Calculated properties

| Formula | Symmetry | Functional | Volume [Å³/atom] | expt. |
|---|---|---|---|---|
| Mg₄In₄SiTe₁₂ | I4̄ | r²SCAN+rVV10 | 34.2 | - |
| As | Pm3̄m | r²SCAN+rVV10 | 19.9 | As (R-3m): volume = 21.53 Å³/atom (diffraction) |
| SmNi2B2 | C2/c | r2SCAN meta-GGA | 12.4 | - |
| Na₂BaCuV₂O₈ | C2/c | r²SCAN+U | 13.3 | volume = 13.44 Å³/atom (diffraction) |